Formula	Space group	Case	Theory	Remark	Average volume per atom [Å^3/atom]	observed
MgSiO3 post-perovskite	#63	-1% uniaxial strain parallel to [010]	PET-OMat-S (machine-learned potential)	-	8.4	unstrained MgSiO3 (Pbca): volume = 10.42 Å³/atom (diffraction)
Ba2MgZnAs4	#119	-	r²SCAN+rVV10	-	25.5	-
Gd2SiCl2	#164	-	r²SCAN+rVV10	-	26.7	-
AlB4As3P2	#42	-	GFN1-xTB (tight binding)	doubtful: it relaxed to a cell whose proportions differ from the given one's by over 8%	18.2	-
Y12Co6Cu	#204	-	r2SCAN meta-GGA	-	23.7	-
CaIrGeSi2	I4mm	-	r2SCAN meta-GGA	-	18.0	-
ScMnCu2	#123	-	MACE-MPA-0 (machine-learned potential)	doubtful: it relaxed to a cell whose proportions differ from the given one's by over 8%	14.8	-
MoPt2Al	P4/mmm	-	DFT-LDA	-	14.3	-
Y2NiSi	#38	-	r2SCAN meta-GGA	-	21.4	-
TaNb2Au6	#166	pressure: 2 GPa	DFT (PBEsol)	-	16.7	-
ScMo2SiS7	#149	-	r2SCAN meta-GGA	-	21.4	-
Cd4SeTeS2	Amm2	-1.6% biaxial strain in the (100) plane	DFT (PBEsol)	-	27.2	-
TaSe2	#160	pressure: 6 GPa	vdW-DF3-opt2	-	19.8	TaSe2 (P63/mmc) at ambient pressure: volume = 21.75 Å³/atom (diffraction)
CoAl2Si2	#12	-	r2SCAN meta-GGA	-	13.9	-
MgHfZnGa	Pmmm	-	r2SCAN meta-GGA	-	17.3	-
SrCaPt2Ge2Si4	#38	-	DFT (PBEsol)	-	18.5	-